First-principles data

triclinic K3As4OBr2Cl4F7 (space group P1) was studied in hybrid DFT (HSE06), where its calculated least direct gap equals 4.94 eV, its calculated band gap with spin-orbit coupling equals 4.88 eV, its density equals 2.53 g/cm³ and its energy above competing phases equals 25 meV/atom.
orthorhombic LaScO3 (space group Pnma) was studied in HSEsol, where its calculated least direct gap equals 5.85 eV. Experiment gives LaScO3 (Pnma) a band gap of 6.0 eV (onset of optical conductivity).
Sr3MgIrO6 (space group R-3c) was studied in hybrid DFT (HSE06), where its calculated least direct gap equals 1.48 eV.
Within hybrid DFT (HSE06), monoclinic Tl2In10Sn3Te19 (thallium indium tin telluride) (space group C2) is found to have a calculated least direct gap of 1.47 eV.
In3CrCl6 (space group R-3c) was studied in hybrid DFT (HSE06), where its calculated least direct gap equals 2.31 eV.
Within hybrid DFT (HSE06), rhombohedral K2Ge(IO3)6 (space group R-3) is found to have a calculated least direct gap of 4.70 eV, a calculated band gap with spin-orbit coupling of 4.48 eV and a calculated least direct gap with spin-orbit coupling of 4.64 eV.
rhombohedral K2CaGeCl6 (space group R3) was studied in hybrid DFT (HSE06), where its calculated least direct gap equals 4.84 eV and its calculated band gap with spin-orbit coupling equals 4.80 eV.
tetragonal Sr(OH)Cl·2H2O (space group P4/nmm) was studied in hybrid DFT (HSE06), where its calculated least direct gap equals 6.84 eV and its calculated band gap with spin-orbit coupling equals 6.83 eV.
monoclinic ScInTe3 (scandium indium telluride) (space group C2/m) was studied in HSEsol, where its calculated least direct gap equals 0.79 eV, its calculated band gap with spin-orbit coupling equals 0.62 eV, its density equals 5.58 g/cm³ and its energy above competing phases equals 64 meV/atom.
Within GW (G0W0@r2SCAN), Sr6CaZr(BO3)6 (space group R-3) is found to have a calculated least direct gap of 7.43 eV, a quasiparticle weight at valence top of 0.79, a quasiparticle weight at conduction bottom of 0.82, a calculated band gap with spin-orbit coupling of 7.39 eV and a calculated least direct gap with spin-orbit coupling of 7.41 eV.
Within hybrid DFT (HSE06), K2PaSbO6 (space group P4/mmm) is found to have a calculated least direct gap of 4.43 eV, a calculated band gap with spin-orbit coupling of 4.00 eV and a calculated least direct gap with spin-orbit coupling of 4.16 eV.
tetragonal La2AgCuO2S2 (space group P-4m2) was studied in hybrid DFT (HSE06), where its calculated least direct gap equals 2.60 eV and its calculated band gap with spin-orbit coupling equals 2.60 eV.
rhombohedral Na8AmSi6O18 (space group R-3m) was studied in hybrid DFT (HSE06), where its calculated least direct gap equals 2.86 eV.
monoclinic Dy4Te3S4 (space group C2/m) was studied in hybrid DFT (HSE06) (remark: 4f levels left out), where its calculated least direct gap equals 2.09 eV, its calculated band gap with spin-orbit coupling equals 2.01 eV and its calculated least direct gap with spin-orbit coupling equals 2.02 eV.
monoclinic K2Sn3Cl8 (potassium tin chloride) (space group C2/m) was studied in hybrid DFT (HSE06), where its calculated least direct gap equals 3.83 eV, its calculated band gap with spin-orbit coupling equals 3.71 eV and its calculated least direct gap with spin-orbit coupling equals 3.78 eV.
Within hybrid DFT (HSE06), CaTi2S4 (space group P-1) is found to have a calculated least direct gap of 1.11 eV.
Within r2SCAN+rVV10, monoclinic Cu2PuBr6 (copper plutonium bromide) (space group P2_1/c) is found to have a calculated least direct gap of 0.33 eV and a calculated band gap with spin-orbit coupling of 0.36 eV.
YNbO4 (space group P2/c) was studied in hybrid DFT (HSE06), where its calculated least direct gap equals 5.32 eV. In experiments on YNbO4 (C2/c), the band gap is 4.1 eV.
orthorhombic La2NiHfS5 (lanthanum nickel hafnium sulfide) (space group Cmc2_1) was studied in hybrid DFT (HSE06), where its calculated least direct gap equals 0.43 eV, its calculated band gap with spin-orbit coupling equals 0.44 eV and its calculated least direct gap with spin-orbit coupling equals 0.44 eV.
Within hybrid DFT (HSE06), orthorhombic Sm4Mo4O11 (samarium molybdenum oxide) (space group Pbam) (remark: In HSE06's run a moment on Mo fell from 1.31 to 0.00 μB. In many like cases that we examined, a state that kept its moment lay lower in HSE06, so this gap may be a higher state's, and far off; 4f levels left out) is found to have a calculated least direct gap of 0.71 eV.
B1 KI was studied in r2SCAN0, where its calculated least direct gap equals 5.96 eV. When KI (Fm-3m) is measured, the band gap is 6.0 eV (rocksalt).
rhombohedral HfH2Te (space group R3m) was studied in DFT (r2SCAN), where its calculated least direct gap equals 1.02 eV and its calculated band gap with spin-orbit coupling equals 0.39 eV.
jadeite (NaAlSi2O6) was studied in DFT (r2SCAN), where its calculated least direct gap equals 6.35 eV.
monoclinic Ag2CdSnTe3S (space group Cm) was studied in r2SCAN+rVV10, where its calculated least direct gap equals 0.26 eV and its calculated band gap with spin-orbit coupling equals 0.15 eV.
cervantite (SbO2) was studied in HSE06, corrected for spin-orbit coupling, where its calculated least direct gap equals 3.35 eV. In the lab, it shows a band gap of 3.26 eV (powder, UV-vis absorption at room temperature).
orthorhombic Na2LiI3 (sodium lithium iodide) (space group Immm) was studied in r2SCAN+rVV10, where its calculated least direct gap equals 4.60 eV and its calculated band gap with spin-orbit coupling equals 4.26 eV.
Within hybrid DFT (HSE06), rhombohedral AlGe8As (space group R3m) is found to have a calculated least direct gap of 0.74 eV.
rhombohedral Zn2MnWO6 (zinc manganese tungsten oxide) (space group R3) was studied in hybrid DFT (HSE06), where its calculated least direct gap equals 3.13 eV and its calculated band gap with spin-orbit coupling equals 3.05 eV.
Within hybrid DFT (HSE06), monoclinic In2UBr6 (indium uranium bromide) (space group P2_1/c) is found to have a calculated least direct gap of 2.68 eV.
monoclinic Sr2InPbP (strontium indium lead phosphide) (space group P2_1/m) was studied in hybrid DFT (HSE06), where its calculated least direct gap equals 0.55 eV and its calculated band gap with spin-orbit coupling equals 0.00 eV.
Within hybrid DFT (HSE06), M'-type EuTaO4 is found to have a calculated least direct gap of 3.54 eV.
orthorhombic BiSeI (space group Pnma) (geometry optimized at the r²SCAN+rVV10 level) was studied in B3LYP (remark: it relaxed far from the starting structure), where its calculated least direct gap equals 2.56 eV. Experimentally, BiSeI (Pnma) has a smallest direct gap of 1.39 eV (film, room-temperature photoluminescence peak).